Simulation summary

According to r2SCAN+DMFT at 600 K with a fixed double counting, paramagnetic, with an assumed rate for phonons, FeLaC2 (Amm2) (double counting: fixed, bands: r2scan, kelvin: 600) (remark: with mostly assumed scattering) has a ρ_DMFT(600 K) of 100 uOhm cm and a S(600 K) from paramagnetic DMFT of 0.0 uV/K.
At the rVV10 level, C10H18 (P21/c) (at 2 GPa) shows a calculated minimum vertical band gap of 6.279 eV.
According to DFT-r2SCAN, IrMgF6 (R-3) has a shortest Ir–F bond length of 1.94 Å and a shortest Mg–F bond length of 1.98 Å.
At the DFT-r2SCAN level, Co2TaB3 (Pnma) shows a Ta 5d PDOS at EF (states/eV/Ta atom) of 0.40, a Co 3d PDOS at EF (states/eV/Co atom) of 0.68 and a B 2p PDOS at EF (states/eV/B atom) of 0.085.
According to r2SCAN+rVV10, titanium disulfide (P63mc) (remark: has imaginary modes) has a maximum imaginary frequency in the phonon spectrum (given as negative) of -41 1/cm.
According to DFT-HSE06, C16H6F10N2 (P-1) has a calculated energy band gap of 3.46 eV.
According to DFT-HSE06, TcHgRb2Cl6 (C2/m) has a calculated energy band gap of 2.40 eV.
According to r2SCAN+rVV10, ReCs2Br5Cl (I4mm) has a Cs 5p electron count per atom (filled states) of 6.0, a DOS-weighted average of E − E_VBM over occupied Cs 5p states of -7.08 eV, a Re 5d electron count per atom (filled states) of 5.1, a DOS-weighted average of E − E_VBM over occupied Re 5d states of -2.79 eV, a Br 4p electron count per atom (filled states) of 5.4 and a DOS-weighted average of E − E_VBM over occupied Br 4p states of -2.14 eV.
According to DFT-r2SCAN, RuZrHf (I4mm) has a Zr NQCC (absolute value) of 11.0 MHz, a highest Zr NQR frequency of 3.29 MHz, an EFG Vzz (Ru) of -0.17 ×10²¹ V/m², a Ru-site field-gradient asymmetry parameter of 0.00, a Ru NQCC (absolute value) of 1.85 MHz and a highest Ru NQR frequency of 0.556 MHz.
According to DFT-r2SCAN, Be5HgI12 (C2) has a bulk elastic modulus of 8 GPa.
At the DFT-r2SCAN level, Re3Na2S6 (C2/c) shows a Re 5d electron count per atom (filled states) of 5.5, a DOS-weighted average of E − E_VBM over occupied Re 5d states of -3.40 eV, a S 3p electron count per atom (filled states) of 4.6 and a DOS-weighted average of E − E_VBM over occupied S 3p states of -3.32 eV.
According to WC, Ni2Nb (P6/mmm) (at 12 GPa) has an average DOS within approximately ±0.2 eV of the Fermi level of 1.288 states/eV per atom and a mean Fermi velocity ⟨vF⟩ of 3.321 10⁵ m/s.
According to DFT-r2SCAN, IrRuMg4Ge2 (P-6m2) has an interband imaginary permittivity ε″ at 3 eV of 8.3 and an interband imaginary permittivity ε″ at 5 eV of 9.3.
According to r2SCAN with HSE06 band edges, Cl on O's site in ZrO2 (Pca21) (site 4a at 0.13 0.43 0.36, in the growth that favours it most) (remark: further charges may be stable) has a charge-state +1 formation energy (EF at the VB maximum) of -1.85 eV, a charge-state 0 formation energy (EF at the VB maximum) of 2.90 eV and a charge-state -1 formation energy (EF at the VB maximum) of 7.93 eV.
At the DFT-r2SCAN level, Ga2Pd8B (C2/m) shows a density of states at the Fermi level of 0.35 per eV per atom.
At the DFT-r2SCAN level, IrRuHfMg (F-43m) shows a Hf 5d PDOS at EF (states/eV/Hf atom) of 0.60, a Ru 4d PDOS at EF (states/eV/Ru atom) of 0.67 and an Ir 5d PDOS at EF (states/eV/Ir atom) of 0.34.
According to DFT-HSE06, interstitial O next to interstitial O in diamond-cubic Ge (Fd-3m) (remark: shallow levels aren't counted) has a sole stable charge state q of 0 e.
According to r2SCAN+rVV10 shifted to the HSE06 gap, Nb3TaSe8 (Pm) has a long-wavelength index of refraction of 4.35, an optical dielectric constant of 19.0, an index of refraction n for 589 nm light of 3.08, a long-wavelength Δn of 1.277, an optical anisotropy Δn (589 nm) of 0.588 and a direct absorption onset at α = 1 μm⁻¹ of 0.70 eV.
At the r2SCAN+rVV10 level, P4/mmm NbRu(101) on Fm-3m CeO2(110) (remark: this method failed a lab check: work of separation) shows a W_sep of 2.55 J m⁻².
At the r2SCAN+rVV10 level, Mn3MgTe4 (P-4m2) (calculated at 300 K) shows a κ_lat of 8.0 W/(m·K), a κL (isotopically pure) of 8.1 W/(m·K), a lattice thermal conductivity at a grain size of 100 nm of 3.2 W/(m·K), a thermal diffusivity of the lattice of 6.3 mm²/s, a constant-volume volumetric heat capacity ρc_v of 1.26 MJ/(m³ K) and a heat-capacity-weighted anharmonic phonon linewidth as a percentage of frequency of 1.2.
According to DFT-r2SCAN, the (110) surface of RhNi4Al5 (P4/mmm) (4.1 Å film) has an average DOS within approximately ±0.2 eV of the Fermi level of 0.675 states/eV per atom.
At the DFT-r2SCAN level, BiY2TeO8 (Cmmm) shows an enthalpy of formation of -2.25 eV/atom.
According to DFT-HSE06, a (103)-oriented Al2InAg3Se6 surface (I-4) (3 Ag termination above 2 Se, from the bulk band edges) has an E_vac − E_VBM of 6.06 eV.
According to DFT-r2SCAN, tetragonal β-bismuth oxide has a bulk elastic modulus of 35 GPa. When it is measured, the bulk modulus is 38 GPa (powder, synchrotron X-ray diffraction in a diamond anvil cell).
According to DFT-HSE06, a random solid solution of Cu2GeSe1.467S1.533 (Imm2) has a separation between the VBM and the conduction-band edge close to wave vector (0, 0.97, 0.12) of 0.55 eV, a separation between the VBM and the conduction-band edge close to wave vector (0, 0.42, 0.02) of 0.62 eV and a separation between the VBM and the conduction-band edge close to wave vector (0, 0.76, 0) of 0.64 eV.
At the DFT-r2SCAN level, Zr2PtZn16 (R3m) shows a bulk elastic modulus of 118 GPa.
According to DFT-PBEsol, CdCs2Te2 (Ibam) (remark: doubtful) has an orientationally averaged effective hole mass (harmonic average) of 1.146 mₑ.
At the r2SCAN+rVV10 level, a (100) slab of galena (lead sulfide) (Fm-3m) shows an E_vac − E_VBM of 4.40 eV. When PbS (Fm-3m) is measured, the surface ionisation energy is 5 eV (photoemission threshold).
At the DFT-r2SCAN level, MoBeN2 (P63mc) shows an energy offset between the first and second valence bands of 1.14 eV.
According to DFT-r2SCAN, ScNd2Si2 (P4/mbm) has a mass per unit volume of 5.35 g cm⁻³, an energy above the lowest-energy combination of other phases of -10 meV/atom and a Fermi-level density of states of 0.59 per eV per atom.
At the DFT-HSE06 level, O vacancy in Li2TaNbO6 (P4mm) (site 1a at 0 0 0.71) (remark: further charges may be stable; The perfect crystal gains by a distortion that a defect or a carrier set off in another calculation, so it is probably unstable at 0 K, and these numbers are for the undistorted form) shows an E(+2/+1) - E_VBM of 3.50 eV, an E_CBM - E(+2/+1) of 0.04 eV, an E(+1/0) - E_VBM of 3.54 eV and an E_CBM - E(+1/0) of 0.00 eV.
At the DFT-r2SCAN level, LaMgZn2 (P63/mmc) shows a reflectivity at 450 nm of 64 %, a reflectivity at 550 nm of 64 %, a reflectivity at 633 nm of 64 % and a reflectivity at 650 nm of 63 %.